## LuInO3 (P6_3cm, No. 185)
PBE0 results
computed band gap: 4.09 eV

## Y3Al2Ge4 (P-1, No. 2)
r²SCAN results
unscreened plasma energy of free electrons: 3.27 eV
least unscreened plasma energy over polarisations: 2.60 eV
lowest plasmon: 15.12 eV
sunlight absorbed by an opaque piece: 43 %
daylight through a 10 nm film: 19 %
width of hyperbolic range: 0.00 eV

## Ba6Bi3Sb (P2_1/c, No. 14)
r2SCAN+rVV10 results
mean Bader charge (Ba): 1.26 e
mean Bader charge (Bi): -1.88 e
mean Bader charge (Sb): -1.91 e

## tetragonal SrMoO4, pressure: 12 GPa
HSE06 results
lattice constant a: 5.237 Å
lattice constant c: 11.38 Å
density: 5.270 g/cm³
mean distance to the nearest neighbour: 1.872 Å
shortest distance from O to its first shell of neighbours: 1.753 Å
longest distance from O to its first shell of neighbours: 1.753 Å
experimental value: SrMoO4 (I41/a) at ambient pressure: a = 5.4 Å (powder XRD), density = 4.662 g/cm³ (298 K)

## La2YMg9 (R-3m, No. 166)
r²SCAN results
field gradient Vzz (La): -6.38 ×10²¹ V/m²
field gradient's asymmetry (La): 0.00
quadrupole coupling size (La): 31.8 MHz
highest NQR line (La): 6.81 MHz

## Ti2RhPd2 (Cmcm)
r²SCAN results
remark: elastically unstable
elastic constant (C11): 268 GPa
elastic constant (C12): 155 GPa
elastic constant (C13): 141 GPa
elastic constant (C22): 290 GPa
elastic constant (C23): 127 GPa
elastic constant (C33): 306 GPa

## ZrSnSe4 (Pmn2_1, No. 31), 2D form, N = 3 layers
rVV10 results
cleavage energy: 0.41 J/m²

## CaMgRhIn3 (Pmma, No. 51), magnesium 2p3/2 core state
HSE06 results
binding energy from the Fermi level: 49.30 eV

## Sc2Rh4Ga3 (C2/m)
r²SCAN results
formation energy: -0.87 eV per atom

## RbTlHfSe3 (P21/m)
r2SCAN+rVV10 results
formation energy: -1.30 eV per atom

## ordered Sr0.5Ca0.5Cu (Fm-3m, No. 225)
r²SCAN results
density of states within about 0.2 eV of the Fermi level: 0.735 states/eV per atom
mean Fermi velocity: 5.764 10⁵ m/s
Drude plasma energy (mean over directions): 5.651 eV
resistivity times mean free path, ρλ (mean over directions): 10.28 10⁻¹⁶ Ω m²

## CsAu (Cmcm, No. 63)
r2SCAN shifted to the HSE06 gap results
computed onset above band gap: 0.15 eV
onset of direct absorption at 10 per μm: 1.50 eV
efficiency of an ideal solar cell 0.5 μm thick by direct absorption: 7.1 %